* Pt3HfS8 [#164], -1.5% biaxial strain in the (0001) plane: HISS+SOC theoretical smallest direct gap 2.311 eV
* C8H4Sb2 [#14]: DFT (LDA) theoretical smallest direct gap 0.837 eV
* Ga4In3P6As [#8]: hybrid DFT (HSE06) theoretical smallest direct gap 1.790 eV, hole mass (harmonic mean over directions) 0.225 m_e
* VAu3Se4 [#215], +0.75% biaxial strain in the (110) plane: DSH theoretical smallest direct gap 1.863 eV
* alpha-GaAgO2 [#166], +1.5% uniaxial strain along [1-100]: hybrid DFT (HSE06) theoretical smallest direct gap 3.464 eV; vs measured: unstrained GaAgO2 (β, cristobalite structure, Pna21): band gap = 2.18 eV
* ZnHg2MgTe4 [#25], on the lattice of CdHg2ZnTe4: hybrid DFT (HSE06) theoretical smallest direct gap 1.091 eV
* Ba2Sb2O7 [#12], on the lattice of Ba2As2O7: hybrid DFT (HSE06) theoretical smallest direct gap 4.382 eV
* HP1-SiS2 [#14], +3.6% shear strain between [010] and [100]: evGW0@r²SCAN theoretical smallest direct gap 5.402 eV
* BaNa4Sb2 [#166]: hybrid DFT (HSE06) theoretical smallest direct gap 1.372 eV
* MoCaSrBaO6 [#216]: DD-PBE0 theoretical smallest direct gap 4.074 eV
* NiSrSeO6 [#149], at 4 GPa: revTPSS theoretical smallest direct gap 1.350 eV
* ZnCu2I4 [#121]: hybrid DFT (HSE06) theoretical smallest direct gap 3.074 eV; vs measured: ZnCu2I4 (I-42m): band gap = 3.1 eV (film, optical absorption)
* TiO2 [P3221]: DFT-PBEsol theoretical smallest direct gap 3.472 eV; vs measured: TiO2 (anatase, I41/amd): smallest direct gap = 3.5 eV
* C6H6Br2N2O [#2]: HSE06+D3 theoretical smallest direct gap 4.017 eV
* TiPt2S3Se3 [P3m1]: HSE06+D3(BJ) (remark: doubtful) theoretical smallest direct gap 0.816 eV
* Zn2SrRb2S4 [#12]: MVS theoretical smallest direct gap 3.312 eV
* SnPbSc2O6 [#148]: hybrid DFT (HSE06) theoretical smallest direct gap 4.615 eV
* NaO3I [#160]: hybrid DFT (HSE06) theoretical smallest direct gap 3.337 eV
* AlAu2BSe4 [#82]: hybrid DFT (HSE06) theoretical smallest direct gap 1.331 eV
* KHBrI [#6]: evGW@r²SCAN theoretical smallest direct gap 7.268 eV
* Ag2C2N2TeSe [#156]: SCAN0 theoretical smallest direct gap 3.014 eV
* MgTiIrAl [F-43m], +0.8% biaxial strain in the (001) plane: r²SCAN0 theoretical smallest direct gap 2.663 eV
* Y4Ba3O9 [#146], +1% biaxial strain in the (10-10) plane: hybrid DFT (HSE06) theoretical smallest direct gap 4.903 eV; vs measured: unstrained Y4Ba3O9 (R3): band gap = 5.59 eV (powder, diffuse reflectance)
* P2SSe2 [#166]: HSE06+D3 theoretical smallest direct gap 0.825 eV